Computed values

tetragonal Ca₁₃KSb₇ (space group P4/nmm, No. 129); r²SCAN+rVV10; ρ: 3.49 g/cm^3; formation energy ΔE_cp relative to the most competing phases: 40 meV per atom; E_coh: 3.37 eV per atom
monoclinic AsB₆P₅ (space group C2, No. 5); r2SCAN meta-GGA; formation energy from the elements: -0.42 eV per atom
cubic F₆HfSr (space group Fm3̄m, No. 225); SevenNet-l3i5 (machine-learned potential); atomic volume: 21.8 Å^3/atom [experiment: F6HfSr (P21/c): volume 15.94 Å³/atom (293 K, diffraction)]
orthorhombic C₈H₂₄Cl₄N₂Pb (space group Cmc2₁, No. 36); HSE06 hybrid DFT; theoretical VBM–CBM gap: 4.03 eV
tetragonal BaLaMn₂S₅ (space group P4/mmm, No. 123), neutral vacancy on the S sublattice (site 1 of 2), 36-atom supercell; PBEsol+DMFT (remark: not the ground state); max. long-lived d moment (PM state): 4.285 Bohr magnetons; maximum instantaneous local moment of a d shell: 4.350 Bohr magnetons
orthorhombic FeOSeSr (space group Cmc2₁, No. 36); HSE06 hybrid DFT; theoretical lowest direct bandgap: 2.82 eV
rhombohedral B₆Ba₂MgO₁₂ (space group R3̄, No. 148), electron carriers; r²SCAN + SOC; Seebeck coefficient S at T = 300 K and doping concentration 1e+18 cm⁻³: -418 μV K⁻¹; Seebeck coefficient S at T = 300 K and doping concentration 1e+19 cm⁻³: -226 μV K⁻¹; Seebeck coefficient S at T = 300 K and doping concentration 1e+20 cm⁻³: -76 μV K⁻¹; Seebeck coefficient S at T = 300 K and doping concentration 1e+21 cm⁻³: -48 μV K⁻¹
trigonal CsHKP (space group P3m1, No. 156); r²SCAN+rVV10; average Bader volume of Cs: 40.9 Å3; average Bader volume of K: 24.3 Å3; average Bader volume of P: 42.2 Å3; average Bader volume of H: 11.3 Å3
tetragonal Co₄Sn₆Zr (space group I4̄2m, No. 121); r2SCAN meta-GGA; Fermi-level DOS projected onto Zr 4d orbitals (per eV per Zr atom): 0.96; Fermi-level DOS projected onto Co 3d orbitals (per eV per Co atom): 0.75; Fermi-level DOS projected onto Sn 5s orbitals (per eV per Sn atom): 0.029; Fermi-level DOS projected onto Sn 5p orbitals (per eV per Sn atom): 0.18
trigonal CdMg₂P₂ (space group P3m1, No. 156); r2SCAN meta-GGA; energy above hull (E_hull): 42 meV per atom; E_coh: 2.81 eV per atom; ρ: 3.71 g/cm^3
tetragonal CIrLaN (space group P4/nmm, No. 129); r2SCAN meta-GGA; electric field gradient V_zz at La: -8.45 ×10²¹ V/m²; η of the EFG at La: 0.00; La quadrupolar coupling constant C_Q (absolute value): 42.1 MHz; highest La NQR frequency: 9.02 MHz; η of the EFG at C: 0.00
monoclinic C₃H₅ClN₂O (space group P2₁/c, No. 14); r²SCAN + SOC; spin splitting of the valence band: 0.00 meV; coefficient α of the SOC-induced valence-band spin splitting: 0.00 eV Å; conduction-band spin splitting Δ_c: 0.00 meV; CB spin-splitting coefficient α: 0.00 eV Å
CsI2Br (space group Pnma); r²SCAN+rVV10 (remark: without LO-TO splitting); highest phonon wavenumber at q = 0 (without LO–TO splitting): 166 cm^-1
CuPt-ordered In₀.₅Ga₀.₅P (space group R3m, No. 160), vacancy on the Ga sublattice; r²SCAN with HSE06 band edges; zero-phonon line energy E_ZPL for capture of a hole by the defect with charge -3: 0.80 eV; lattice reorganization energy λ (h⁺ capture, initial q = -3): 0.11 eV; luminescence band maximum for radiative capture of a hole by the defect with charge -3: 0.69 eV; emission bandwidth at 300 K for hole capture by a center of charge -3: 0.18 eV
orthorhombic Ba₂CaO₆Pd₃ (space group Fmmm, No. 69), N substituting for O, 16m site at (0, 0.12, 0.19); r²SCAN with HSE06 band edges; zero-phonon line for electron capture in charge state 0: 1.59 eV; relaxation energy for electron capture in charge state 0: 0.52 eV; mean phonon energy of the q → q − 1 electron-capture transition with q = 0: 47 meV; lower-bound estimate of the Huang–Rhys parameter S for electron trapping in charge state 0: 11.1; classical electron capture barrier for charge state 0: 0.55 eV; PL peak position for radiative electron capture by the 0 charge state: 1.07 eV
triclinic RbSbSe₂ (space group P1̄, No. 2); r²SCAN+rVV10; stiffness coefficient c11: 31.5 GPa; stiffness coefficient c12: 11.6 GPa; stiffness coefficient c13: 9.6 GPa; stiffness coefficient c22: 34.3 GPa; stiffness coefficient c23: 6.9 GPa; stiffness coefficient c33: 53.9 GPa
tetragonal CuHfPdPt (space group I4̄m2, No. 119), +1.6% biaxial strain parallel to (001); HSE06 hybrid DFT; lowest zone-center optical phonon frequency (negative if imaginary): 121.2 cm^-1
ThCr2Si2-type Co₂P₂Sm, [001] axis strained uniaxially by +0.8%; DFT (PBEsol); atomic volume: 14.0 Å^3/atom
monoclinic Mg₃RuY (space group P2₁/m, No. 11); r2SCAN meta-GGA; σ_abs/V for a small spherical nanoparticle in water at λ = 400–700 nm: 20 μm²/μm³; σ_abs/V for a small spherical nanoparticle in water at λ = 700–1350 nm: 4.9 μm²/μm³
Ba2LiAuAs2 (space group P-6m2); HSE06 hybrid DFT; atomic volume: 27.3 Å^3/atom
tetragonal Rh₂ScSi₃ (space group I4/mmm, No. 139); r2SCAN meta-GGA; imaginary part of the dielectric constant due to interband transitions at 3 eV: 12; imaginary part of the dielectric constant due to interband transitions at 5 eV: 9.4
monoclinic SSc₄Se₂Zn (space group P2/m, No. 10); r2SCAN meta-GGA; real part ε_1 of the complex permittivity for 633 nm light: -0.79; absorptive part ε_2 of the complex permittivity for 633 nm light: 10
monoclinic NiRh₄ (space group C2/m, No. 12); DFT (PBEsol); net spin moment: 0.13 μ_B/atom
trigonal Hf₆In₂N (space group P3̄m1, No. 164); r2SCAN meta-GGA; average Bader volume of Hf: 18.5 Å3; average Bader volume of In: 26.5 Å3; average Bader volume of N: 11.7 Å3